Computed values

Crystal	Symmetry	experiment	Theory	Incompressibility [GPa]
As2 Ge1 Hf3 Ru3	No. 189	-	r²SCAN	210
Nb2CAs MAX phase	No. 194	bulk modulus = 224 GPa (295 K, synchrotron X-ray diffraction in a diamond anvil cell to 41 GPa)	r²SCAN	216